Computed values

MoCa3O6 (#148) was studied in HSE06, where its computed least direct gap equals 4.02 eV and its computed band gap with spin-orbit coupling equals 4.01 eV.
Within HSE06, ZnCd2MgTe4 (#82) is found to have a computed least direct gap of 2.14 eV and a computed band gap with spin-orbit coupling of 1.85 eV.
Within HSE06, BaSr3Co4O12 (P1) is found to have a computed least direct gap of 2.84 eV.
Within HSE06, RuRh3Sr8O16 (#82) is found to have a computed least direct gap of 1.01 eV.
ZrBa2Te4 (#11) was studied in HSE06, where its computed least direct gap equals 1.97 eV, its computed band gap with spin-orbit coupling equals 1.89 eV and its computed least direct gap with spin-orbit coupling equals 1.89 eV.
Within HSE06, KSbH2Br8 (P-1) is found to have a computed least direct gap of 1.98 eV, a computed band gap with spin-orbit coupling of 1.91 eV and a computed least direct gap with spin-orbit coupling of 1.91 eV.
Within HSE06, PdK2O2 (#71) is found to have a computed least direct gap of 3.51 eV and a computed band gap with spin-orbit coupling of 3.31 eV.
Hf2MgRb2Se6 (#12) was studied in HSE06, where its computed least direct gap equals 2.65 eV, its computed band gap with spin-orbit coupling equals 1.97 eV and its computed least direct gap with spin-orbit coupling equals 2.53 eV.
VAgP2Se6 (#1) was studied in HSE06, where its computed least direct gap equals 1.57 eV.
NaLi2Np3Se6 (C2/m) was studied in r²SCAN, where its computed least direct gap equals 0.78 eV and its computed band gap with spin-orbit coupling equals 0.49 eV.
Within HSE06, Am4PuO10 (#139) is found to have a computed least direct gap of 1.08 eV.
Measurements on InTlTe2 (I4/mcm) find a band gap of 0.86 eV (indirect). Within HSE06, tetragonal InTlTe2 is found to have a computed least direct gap of 1.20 eV and a computed band gap with spin-orbit coupling of 0.98 eV.
Within r²SCAN, Al3LuPb2O8 (#224) is found to have a computed least direct gap of 3.60 eV and a computed band gap with spin-orbit coupling of 2.84 eV.
As measured, NbLaO4 (C2/c) has a band gap of 4.35 eV (monoclinic fergusonite, powder, UV-vis diffuse reflectance). Within PBEsol, m-NbLaO4 is found to have a computed least direct gap of 3.81 eV.
Co2F5 (#9) was studied in HSE06, where its computed least direct gap equals 2.08 eV.
Within HSE06, Zr2O3S (Pcca) is found to have a computed least direct gap of 2.02 eV.
Within HSE06, γ-BiB3O6 is found to have a computed least direct gap of 5.11 eV.
Within r2SCANh, SnIn2ZnO6 (#73) is found to have a computed least direct gap of 2.46 eV, a computed band gap with spin-orbit coupling of 2.46 eV, a density of 6.90 g/cm³ and an energy above competing phases of 31 meV/atom.
Within HSE06, CsZn4B3O9 (#13) is found to have a computed least direct gap of 4.87 eV and a computed band gap with spin-orbit coupling of 4.83 eV.
Within HSE06, Al2Zn3MgAgLiO8 (#3) is found to have a computed least direct gap of 3.02 eV and a computed band gap with spin-orbit coupling of 2.63 eV.
Within HSE06, huntite-type YGa3(BO3)4 (R32) is found to have a computed least direct gap of 7.05 eV and a computed band gap with spin-orbit coupling of 6.77 eV.
As measured, CdP2 (P43212) has a band gap of 2.02 eV (single crystal, 293 K). Within HSE06, CdP2 (Pna21) is found to have a computed least direct gap of 2.43 eV.
In the lab, Cd3P2 (P42/nmc) shows a band gap of 0.5 eV (tetragonal, approximate value). tetragonal Cd3P2 (r2SCAN-optimized structure) was studied in mTASK, where its computed least direct gap equals 1.25 eV.
Within HSE06, C10H10CoN12O2 (P21/c) is found to have a computed least direct gap of 3.61 eV.
Within HSE06, pyrite-type MgSe2 is found to have a computed least direct gap of 2.83 eV and a computed band gap with spin-orbit coupling of 2.62 eV.
Within HSE06, Mn3SiO4F2 (#62) is found to have a computed least direct gap of 4.06 eV.
Within r²SCAN, AlBN2 (#3) is found to have a computed least direct gap of 3.13 eV.
RbCsSeO3 (#164) was studied in HSE06, where its computed least direct gap equals 5.75 eV and its computed band gap with spin-orbit coupling equals 5.56 eV.
Within HSE06, MnAgNaI4 (#82) is found to have a computed least direct gap of 3.71 eV and a computed band gap with spin-orbit coupling of 3.48 eV.
Ta2ThO7 (#12) was studied in HSE06, where its computed least direct gap equals 4.29 eV.
Within r2SCAN+rVV10, SmLaNI2Br (#12) (remark: 4f levels left out) is found to have a computed least direct gap of 2.06 eV, a computed band gap with spin-orbit coupling of 1.71 eV and a computed least direct gap with spin-orbit coupling of 1.88 eV.
Within HSE06, ordered Ge0.4375Si0.5625 (#1) is found to have a computed least direct gap of 1.11 eV and a computed band gap with spin-orbit coupling of 0.97 eV.